Q: What does MACE-MPA-0+D3(BJ) (machine-learned potential) give for Hf2TiS6 (P-3m1) (+2% biaxial strain in the (0001) plane)?
A: The lowest q = 0 optical phonon frequency ν_opt (minus sign if imaginary) is -72.28 cm^-1.

Q: What does r2SCAN + spin-orbit coupling give for conduction electrons in LiH2AsO4 (Pna21)?
A: The S (600 K, doping 1e+18 cm⁻³) is -515 μV K⁻¹, the S (600 K, doping 1e+19 cm⁻³) is -318 μV K⁻¹ and the S (600 K, doping 1e+20 cm⁻³) is -140 μV K⁻¹.

Task: estimate the r²SCAN result for the (0001) surface of LaIr3B2 (P6/mmm) (ending in half a plane of Ir over LaB2).
Answer: outward relaxation of surface Ir atoms relative to the slab center -0.52 angstrom

Q: What does r²SCAN give for intermetallic Y3Mg3AgGa2 (P-62m)?
A: The shear modulus is 42.7 GPa, the Young's modulus is 105 GPa, the Poisson's ratio is 0.23, the ρ is 4.76 g/cm³, the bulk modulus is 64.6 GPa and the Ranganathan–Ostoja-Starzewski anisotropy index is 0.56.

Task: estimate the HSE result for the (101) face of cooperite (PtS) (S-terminated, with 2 Pt beneath, from the bulk band edges).
Answer: surface electron affinity χ 4.64 eV

Q: What does r2SCANh give for BaSrZr2SeS5 (Pmc21) (remark: without LO-TO splitting)?
A: The highest Γ-point phonon frequency is 401 cm^-1.

Q: What does r²SCAN give for La4O3N2 (C2/m)?
A: The formation energy is -2.63 eV per atom.

Task: estimate the GGA-PBEsol result for orthorhombic LaYO3 (Pnma) (+2.4% biaxial strain in the (001) plane, other dimensions held).
Answer: lowest q = 0 optical phonon frequency ν_opt (minus sign if imaginary) 64.20 cm^-1, mean electronic dielectric constant ε_∞ 4.620 and direction-averaged n(0) 2.149

Task: estimate the r²SCAN result for intermetallic MgZrRh4Zn2 (P4/mmm).
Answer: electric field gradient V_zz at Mg 0.07 ×10²¹ V/m², magnesium electric field gradient (EFG) asymmetry parameter 0.00, Mg NQCC (absolute value) 0.348 MHz, highest NQR transition frequency for Mg 0.104 MHz, electric field gradient V_zz at Zr 0.04 ×10²¹ V/m² and zirconium electric field gradient (EFG) asymmetry parameter 0.00

Q: What does r2SCAN + spin-orbit coupling give for intermetallic Ni2Pd6Au (C2/m)?
A: The μ_orb of Au (spins ∥ b) is 0.023 μ_B.

Q: What does r²SCAN give for MgHf2Pd3 (P-3m1)?
A: The CIE L* is 68, the CIELAB a* (+ red, − green) is 9, the b* is 9 and the C* is 13.

Q: What does r²SCAN give for Cu2CoGeSe4 (I-4)?
A: The Ge NQCC (absolute value) is 0.973 MHz, the highest NQR transition frequency for Ge is 0.162 MHz, the electric field gradient V_zz at Se is 28.1 ×10²¹ V/m² and the selenium electric field gradient (EFG) asymmetry parameter is 0.06.

Task: estimate the PBE0 result for CsCl-type RuAl.
Answer: formation energy -0.84 eV per atom
In experiments on it, the formation enthalpy is -120 kJ/mol.

Task: estimate the GGA-PBEsol result for PdNi2Al (P4/mmm) (-1.5% uniaxial strain along [001], other dimensions held) (remark: without LO-TO splitting).
Answer: highest Γ-point phonon frequency 318 cm^-1

Task: estimate the HSE result for a chemically disordered alloy of Zn0.267Mg0.733SiAs2 (I-42d).
Answer: energy gap E_g from the VBM to the CB valley at k ≈ (0.07, 0, 1) 2.12 eV

Q: What does HSE give for CuFe(PO4)2 (P21/m)?
A: The calculated band gap is 1.25 eV.

Q: What does PBEsol+D3(BJ) give for CClP (I4mm) (at 1.5 GPa)?
A: The directional harmonic mean hole mass ⟨1/m_h*⟩⁻¹ is 0.860 m_e, the C11 is 14.47 GPa, the C12 is 20.93 GPa, the C13 is 9.12 GPa and the C33 is 41.59 GPa.

Task: estimate the r2SCAN+U result for magnesium vanadium tungsten oxide (Mg2VWO6) (P21/c).
Answer: conduction-band effective mass 3.50 m_e

Q: What does r²SCAN give for GdMg2Ni9 (R-3m)?
A: The magnetic moment at the Gd site is 7.06 μ_B.

Task: estimate the r²SCAN result for Y3RhAu2In3 (P-62m).
Answer: In NQCC (absolute value) 31.9 MHz and highest NQR transition frequency for In 5.29 MHz

Task: estimate the GGA-PBEsol result for AuPN2 (I-42d).
Answer: lowest q = 0 optical phonon frequency ν_opt (minus sign if imaginary) 50.27 cm^-1

Task: estimate the r2SCAN+rVV10 result for C27H27NO4 (P1).
Answer: electron DOS mass m_de 7.1 m_e, effective conduction band density of states (300 K) 4.8e+20 cm⁻³, energy separation to the next conduction band 0.08 eV, hole mass 6.5 m_e, density-of-states mass m_d* for holes 8.1 m_e and effective density of states for holes at room temperature 5.8e+20 cm⁻³

Q: What does MACE-MPA-0 (a learned potential that was trained on PBE), at its own relaxed structure and not DFT's give for Heusler Ni2MnIn?
A: The formation energy is -0.09 eV per atom.
As measured, Ni2MnIn (Fm-3m) has a formation enthalpy of -97.99 kJ/mol (298 K, direct reaction calorimetry).

Task: estimate the r²SCAN result for the (201) face of iron cobalt boride (FeCo2B) (Pnma).
Answer: surface energy σ 2.63 J/m2

Q: What does HSE06+D3(BJ) give for V2Pt3S4Se6 (P3m1) (+1.5% biaxial strain in the (0001) plane)?
A: The largest on-site spin moment is 1.385 μ_B.

Q: What does r²SCAN give for yttrium platinum indium silicide (Y2Pt4InSi3) (P-4m2)?
A: The worst-axis ρ_0λ is 15.8 ×10⁻¹⁶ Ω m².

Task: estimate the HSE result for the Al_Hf-Sc_Hf associate in polar orthorhombic HfO2 (Pca21).
Answer: E_bind (isolated defects minus complex) for Fermi energy at mid-gap -0.08 eV and E_bind (isolated defects minus complex) for Fermi energy at the conduction band edge -0.08 eV

Q: What does r2SCAN+rVV10 give for monolayer WS2 contacted by Pd (110)?
A: The W_ad (unrelaxed) is 1.51 J/m2, the interfacial separation d_int is 2.18 angstrom and the contact work function is 4.80 eV.

Q: What does r²SCAN give for Nb2MnFe3 (P63/mmc)?
A: The magnetic moment at the Mn site is 2.79 μ_B.

Q: What does r²SCAN give for Rb2NpIr3O12 (R-3m)?
A: The orbital-resolved DOS at E_F for Np 6d (eV⁻¹ per Np atom) is 0.022, the orbital-resolved DOS at E_F for Np 5f (eV⁻¹ per Np atom) is 0.15, the orbital-resolved DOS at E_F for Ir 5d (eV⁻¹ per Ir atom) is 0.76 and the orbital-resolved DOS at E_F for O 2p (eV⁻¹ per O atom) is 0.18.

Task: estimate the r2SCAN+U+rVV10 result for VI3 (C2/c).
Answer: V/N 35.9 Å³/atom

Task: estimate the HSE result for a P_S center in zirconium sulfide (ZrS2) (R-3m) (6c (0, 0, 0.38)) (remark: further charges may be stable).
Answer: trap level E_t − E_v (1+/1-) 0.64 eV and trap depth E_c − E_t (1+/1-) 0.99 eV